DFT results

With r²SCAN+rVV10, harmonic, we obtain for cubic Cs2KLuI6 (Fm-3m, #225) a softest cell-doubling zone-boundary phonon in r2SCAN (imaginary frequencies given as negative) of -24 1/cm, an ω_max(Γ) (r2SCAN, no LO-TO splitting) of 162 1/cm, a phonon cut-off frequency from r2SCAN including dispersion interactions of 176 1/cm, a largest imaginary phonon frequency from dispersion-corrected r2SCAN (given as negative, 0 if none) of -24 1/cm, a lowest Γ-point optical phonon wavenumber from vdW-corrected r2SCAN (negative values denote imaginary modes) of -24 1/cm and an octahedral rotation mode frequency from vdW-corrected r2SCAN (negative values denote imaginary modes) of -24.4 1/cm.
With DD-r²SCANH with spin-orbit coupling, we obtain for monoclinic Pb3(AsO4)2 (lead(II) arsenate) (C2, #5) an Eg^dir − Eg (DD-r2SCANH) of 0.01 eV.
With DFT-PBEsol, we obtain for trigonal Al3PAs2 (P3m1, #156) (ε_biax = +2.4% in the (0001) plane, all other strains zero) a static εr of 11.7.
With PET-OMat-S (machine-learned potential), we obtain for cubic ZnO (zinc oxide) (F-43m, #216) a cell volume per atom of 12.4 A^3/atom. When ZnO (P63mc) is measured, the volume is 11.90 Å³/atom (293 K, diffraction).
Calculations on NaNbSe2 (P63/mmc) with HSE06@PBE yield a calculated band gap Eg of 0.84 eV.
Calculations on tetragonal LaSn2Pb (P4/mmm, #123) with WC yield a DOS near EF (about ±0.4 eV) of 0.573 states/eV per atom, a Voigt–Reuss–Hill shear modulus of 27.88 GPa, a modulus of elasticity (Hill average) of 72.35 GPa, a largest normal-mode wavenumber at the simulation cell's Brillouin-zone center of 134.5 1/cm, an energy relative to the composition-weighted average of LaPb3 and LaSn3 in their Pm-3m forms of 7.768 meV atom⁻¹ and a Poisson's ratio from the Hill-averaged bulk and shear moduli of 0.298.
Calculations on c-boron phosphide with optB88-vdW yield a CBM effective mass of 0.32 m₀. Measurements on BP (F-43m) find an electron mass of 0.67 m_e (zincblende, 300 K).
Calculations on double perovskite Cs2AgAsBr6 with DFT-r2SCAN yield a crystallographic density Dx of 4.68 g cm⁻³, an energy above the convex hull of competing phases of 4 meV atom⁻¹ and a cohesive energy of 2.67 eV atom⁻¹.
With DFT-r2SCAN, we obtain for orthorhombic La2MnSiN4 (P2221, #17) a crystallographic density Dx of 6.11 g cm⁻³, an energy above the convex hull of competing phases of 236 meV atom⁻¹ and a cohesive energy of 5.50 eV atom⁻¹.
With PET-OMat-S+D3(BJ) (machine-learned potential), we obtain for trigonal BaMg2P2 (P-3m1, #164) a formation energy of -0.95 eV atom⁻¹.
Calculations on cubic Li2HgAl (F-43m, #216) with DFT-PBEsol yield a cell volume per atom of 16.0 A^3/atom.
With DFT-r2SCAN, we obtain for tetragonal TlInSiTe4 (I-4, #82) a calculated Eg (direct) of 1.67 eV.
With r²SCAN+rVV10, we obtain for CsPdTlAs2 (Cmcm) (remark: without LO-TO splitting) a highest optical phonon frequency at Γ of 285 1/cm.
Calculations on monoclinic TiSnO4 (P2/c, #13) (temperature: 300) with Boltzmann equation in r²SCAN yield a mean phonon thermal conductivity at room temperature calculated with the r2SCAN functional of 11.9 W/(m·K).
With DFT-HSE06, we obtain for orthorhombic CeRhAs (Pnma, #62) a calculated band gap Eg of 0.47 eV.
With DFT-r2SCAN, we obtain for monoclinic MgCoMo2O8 (C2/m, #12) a max. atomic spin moment ms of 2.700 μB.